First-principles data

With G0W0@r²SCAN, we obtain for triclinic AgBiP2S6 (P-1) (geometry: r2SCAN-rVV10) a computed VBM–CBM gap of 2.07 eV. In the lab, it shows a band gap of 1.7 eV (powder, 295 K, diffuse reflectance). With PBEsol, we obtain for cubic Pd7Tl (Fm-3m) (cell parameters taken from Pd7Al) a computed VBM–CBM gap of 0.00 eV. With HSE06, we obtain for Rb2SmYTe4 (P2/m) (remark: 4f levels left out) a computed VBM–CBM gap of 1.94 eV. Calculations on tetragonal Ba3SnS5 (P4/ncc) with HSE06 yield a computed VBM–CBM gap of 2.96 eV. With HSE06+D3, we obtain for orthorhombic Ag2PbSeS2 (Cmc2_1) a computed VBM–CBM gap of 0.24 eV. Calculations on Br (I-43m) with mBEEF yield a computed VBM–CBM gap of 1.64 eV. With HSE06, we obtain for monoclinic Na2YAcSe4 (P2/m) a computed VBM–CBM gap of 2.84 eV. With HSE06, we obtain for a disordered solid solution of Zr0.515Sn0.485Se2 (P-3m1) a computed VBM–CBM gap of 0.77 eV. Calculations on tetragonal HfTi5C3N3 (P4mm) with PBEsol yield a computed VBM–CBM gap of 0.00 eV. Calculations on rhombohedral AlPtS2 (R-3m) with HISS yield a computed VBM–CBM gap of 0.00 eV. Calculations on orthorhombic Rb2PdBr2ClI (Amm2) with DD-RSH-CAM yield a computed VBM–CBM gap of 4.11 eV. Calculations on triclinic C14H26Cl4Hg2N2O4P2S2 (P-1) with HSE06 yield a computed VBM–CBM gap of 3.32 eV.